DFT results

monoclinic BiCeRb2Se4 (space group P2/m)
functional: r²SCAN+rVV10
energy above hull: 0.0 meV/atom
cohesive energy: 3.89 eV/atom
density: 5.38 g/cm³

rhombohedral NiY8Se3S4 (space group R-3m)
functional: r2SCAN
plasma frequency: 2.66 eV
rms Fermi velocity: 4.35 ×10⁵ m/s
resistivity times mean free path: 35.2 ×10⁻¹⁶ Ω m²
lowest plasma frequency: 2.48 eV
highest plasma frequency: 2.74 eV
resistivity times mean free path along best axis: 32.8 ×10⁻¹⁶ Ω m²

corundum Al2O3, Cl_i migration, q=+1
functional: HSE06
migration barrier (in all three dimensions): 1.69 eV

monoclinic Fe2Se3O12 (space group P21/c)
functional: r²SCAN+U
electron effective mass: 17.00 electron masses

m-ZrO2, Ge_Zr–Sr_Zr center
functional: r2SCAN
transition level above valence band (-2/-4): 3.56 eV

monoclinic Fe2AgKS4 (space group Pc)
functional: r2SCAN
magnetic moment: 0.00 μB per atom

monoclinic ZnRh2Ni2 (space group C2/m)
functional: r2SCAN
shear modulus: 83.2 GPa
Young's modulus: 220 GPa
Poisson ratio: 0.32
density: 10.4 g/cm³
hydrostatic bulk modulus: 206 GPa
universal anisotropy index: 1.0

ZnAs (space group Pbca)
functional: GW (G₀W₀@r²SCAN)
calculated band gap: 0.88 eV
experimental value: band gap = 0.9 eV (diffuse reflectance)

monoclinic Mn2NbP12 (space group C2/c)
functional: r2SCAN
electrons per atom (filled shells, Nb 4d): 4.2
band centre from the valence band top (filled shells, Nb 4d): -2.64 eV
electrons per atom (filled shells, Mn 3d): 6.2
band centre from the valence band top (filled shells, Mn 3d): -1.68 eV
electrons per atom (filled shells, P 3p): 3.4
band centre from the valence band top (filled shells, P 3p): -4.59 eV

HfVB4 (space group P6/mmm)
functional: r2SCAN
calculated band gap: 0.00 eV

monoclinic SnHgAg2STe3 (space group Cm), -1.6% equibiaxial strain in (010)
functional: OFR2
energy relative to the unstrained cell: 3.236 meV/atom
mean in-plane stress, positive in tension: -0.984 GPa

Zr2TaCu3 (space group P4/mmm)
functional: r2SCAN
remark: doubtful: the cells may be in different spin or electronic states, so their differences needn't come from the stated change
lattice constant a: 3.183 Å
lattice constant c: 9.707 Å
mean distance from the Ta site to its 8 nearest neighbours: 2.660 Å

La6NiGe2S14 (space group P3)
functional: r2SCAN
nearest neighbours (Ge–S): 2.18 Å
nearest neighbours (Ni–S): 2.55 Å
nearest neighbours (La–S): 2.84 Å

Pd3Pt4Sn (space group Pmma)
functional: r2SCAN
plasma frequency: 4.19 eV
rms Fermi velocity: 3.50 ×10⁵ m/s
resistivity times mean free path: 10.9 ×10⁻¹⁶ Ω m²
lowest plasma frequency: 3.60 eV
highest plasma frequency: 4.69 eV
resistivity times mean free path along best axis: 8.23 ×10⁻¹⁶ Ω m²

4H-SiC, P_Si–Va_Si center
functional: HSE06
remark: P_Si–v_Si(+1) can rearrange into a lower defect; P_Si–v_Si can rearrange into a lower defect; v_Si can rearrange into a lower defect
binding energy (positive if they attract) (Fermi level at the valence band's top): 0.11 eV

BaScO2F (space group P4/mmm)
functional: r²SCAN shifted to the HSE06 gap
refractive index at 589 nm (across c): 1.95
refractive index at 589 nm (along c): 1.85